Calculated properties

r2SCAN+SOC gives a neutral Ge-on-Sn antisite in SnPb2Ge3 (I-4m2) (30-atom cell) (remark: doubtful) a mean density of states in a window of roughly ±0.4 eV centred on E<sub>F</sub> of 0.122 states/eV per atom.
r²SCAN predicts that BaCuS2 (P21/c) has an average volume per atom of 22.7 A^3/atom.
HSE06 predicts that Rb<sub>2</sub>Ti<sub>6</sub>O<sub>13</sub> (rubidium hexatitanate) (#12) has a static k value of 37.8.
r²SCAN predicts that CdScZrF9 (P3m1) has a total magnetic moment per atom of 0.00 μ_B/atom.
r²SCAN predicts that LiPtBi (F-43m) has a solar absorption efficiency of a flat surface of 32 %, a Q<sub>LSP</sub> (−ε′/ε″) at 633 nm of 1.84, a reflectance R at λ = 633 nm of 77 %, a daylight transmittance at a film thickness of 10 nm of 56 % and a polarised reflectance contrast ΔR at 633 nm of 0 points.
r²SCAN gives SrAl<sub>2</sub>Se<sub>4</sub> (#97) a formation energy from the elements of -1.46 eV per atom.
r2SCAN, of the electrons alone, at long wavelengths gives Pb<sub>2</sub>(BO<sub>3</sub>)F (#176) a refractive index of 1.988 and a double refraction of 0.118.
HSEsol gives Cs<sub>2</sub>HfF<sub>6</sub> (caesium hexafluorohafnate) (#189) a calculated minimum vertical gap between the valence and conduction bands of 8.69 eV, a crystal density of 6.25 g/cm³ and a formation energy ΔE<sub>cp</sub> relative to the most competing phases of 105 meV/atom.
HSE06 predicts that Sc<sub>3</sub>Ni<sub>2</sub>PtBi<sub>3</sub> (#119) has a calculated band gap E<sub>g</sub> of 0.30 eV.
PBEsol predicts that delta-Al3Ni2 (P-3m1) has a product of resistivity and electron mean free path along the c direction of 18.32 10⁻¹⁶ Ω m².
r²SCAN gives BeAlB (F-43m) a total magnetic moment per atom of 0.00 μ_B/atom.
HSE06 predicts that Cs2CuInCl6 (P63mc) has a calculated minimum vertical gap between the valence and conduction bands of 2.44 eV.
Experimentally, unstrained TaC (Fm-3m) has a plasma energy of 7.9 eV (fit to optical phase data). PBE gives rocksalt tantalum(IV) carbide (+2.4% axial strain in the [001] direction) a mean density of states in a window of roughly ±0.2 eV centred on E<sub>F</sub> of 0.325 states/eV per atom, an average Fermi velocity of 9.309 10⁵ m/s, a Drude plasma energy ħω_p averaged over directions of 8.047 eV, a bare in-plane plasma frequency ω<sub>p</sub>,ab of 8.109 eV, an intraband plasma energy for polarisation parallel to the c axis of 7.921 eV and a mean ρ<sub>0</sub> × λ over crystal directions of 7.182 10⁻¹⁶ Ω m².
PBEsol predicts that LiLaTi<sub>2</sub>O<sub>6</sub> (#146) (window: 120 400) has a wavenumber of the most intense Raman band in the 120–400 cm⁻¹ region of 274 cm⁻¹, a Raman scattering efficiency of the strongest peak in the 120–400 cm⁻¹ range of 1613.2 10⁻⁹ per cm and steradian, a combined scattering efficiency of all Raman peaks from 120 to 400 cm⁻¹ (longitudinal optical phonons omitted) of 6381.5 10⁻⁹ per cm and steradian, an integrated intensity of the strongest Raman peak between 120 and 400 cm⁻¹ relative to the whole spectrum of 19 % and a highest zone-centre vibrational wavenumber excluding the longitudinal-optical (LO) shift of 814 cm⁻¹.
r²SCAN gives Li<sub>4</sub>Ba<sub>2</sub>AlP (#25) a total magnetic moment per atom of 0.00 μ_B/atom.
PBE predicts that a sheet of Cr2Br5Cl has a total magnetic moment per atom of 0.75 μ_B/atom.
r2SCAN+rVV10 predicts that CsBSe3 (Cc) has a shear modulus of 9 GPa and a Young's modulus E of 23 GPa.
HSE06 predicts that SrHgS2 (C2/m) has an average volume per atom of 34.2 A^3/atom.
r²SCAN predicts that K<sub>2</sub>Se<sub>3</sub> (dipotassium triselenide) (#62) has an optical dielectric constant calculated with r2SCAN of 5.17.
HSE06 predicts that RbAgBr<sub>3</sub> (#14) has a calculated minimum vertical gap between the valence and conduction bands of 1.21 eV.
When SrSe (Fm-3m) is measured, the volume is 30.23 Å³/atom (diffraction). PBEsol gives rocksalt strontium monoselenide an average volume per atom of 29.7 A^3/atom.
r2SCAN+U gives V(OH)Br (#109) a crystal density of 3.99 g/cm³ and a formation energy ΔE<sub>cp</sub> relative to the most competing phases of 80 meV/atom.
PBE gives NbC/AlN (14 ML)/GaN at −2% strain with In in channel layer 3 (remark: planes in order from the GaN) an areal carrier density of 25.6 10¹²/cm², an average potential barrier height of 2.10 eV, a minimum nitride-plane buckling Δz<sub>min</sub> of 0.60 Å, a depth of the channel electron gas of 5.92 Å and a subband splitting ΔE of 1.14 eV.
r²SCAN predicts that LiMgCo<sub>2</sub>H<sub>6</sub> (#123) (nonmagnetic calculation) has a crystal density of 3.85 g/cm³, a crystal binding energy relative to isolated atoms of 2.88 eV per atom and a DOS at the Fermi level of 0.177 per eV per atom.
In experiments on unstrained C (diamond, Fd-3m), the electron mass is 0.386 m_e (single crystal, conductivity, time-resolved cyclotron resonance). GFN1-xTB (tight binding) predicts that diamond (carbon) ((001) plane strained biaxially by +2%, remaining dimensions unchanged) has an electron effective mass of 0.39 mₑ.
r2SCAN+U predicts that K<sub>2</sub>ScCrF<sub>6</sub> (#225) (remark: the magnetic order is undecided) has a largest local moment of 3.97 μB, a saturation magnetisation μ_0M_s of 0.37 T, a modulus of the electron spin polarization P(E<sub>F</sub>) of 100 % and a lowest energy among non-FM spin configurations, referenced to FM of 0.0 meV per magnetic atom.
r2SCAN+rVV10 predicts that K<sub>2</sub>SrTe<sub>2</sub> (#164) has a crystal density of 3.49 g/cm³, a formation energy ΔE<sub>cp</sub> relative to the most competing phases of 83 meV/atom and a crystal binding energy relative to isolated atoms of 3.22 eV per atom.
r²SCAN predicts that SrThSc<sub>2</sub>Si<sub>2</sub> (#129) has a crystal density of 5.05 g/cm³, a formation energy ΔE<sub>cp</sub> relative to the most competing phases of 71 meV/atom, a crystal binding energy relative to isolated atoms of 4.77 eV per atom and a DOS at the Fermi level of 0.44 per eV per atom.
When Nb2O5 (amorphous) is measured, the band gap is 3.4 eV. r²SCAN predicts that Nb2O5 (C2) has a calculated band gap E<sub>g</sub> of 2.30 eV.
r²SCAN predicts that PbSnS<sub>2</sub> (#26) has a DOS effective mass of electrons m<sub>de</sub> of 0.41 mₑ, an effective electron mass m<sub>n</sub>* in the direction of lowest mass of 0.16 mₑ, a maximum directional electron effective mass of 0.36 mₑ, a splitting between the lowest and next conduction bands at the conduction band minimum of 0.94 eV, a hole density-of-states effective mass of 0.88 mₑ and a m<sub>h</sub>* along the lightest direction of 0.24 mₑ.
r²SCAN gives Ba<sub>2</sub>Fe<sub>2</sub>OTe<sub>2</sub>F<sub>2</sub> (#139) a formation energy from the elements of -2.13 eV per atom.
r2SCAN+rVV10 gives Li<sub>4</sub>NBr (#166) a crystal density of 2.50 g/cm³ and a crystal binding energy relative to isolated atoms of 3.02 eV per atom.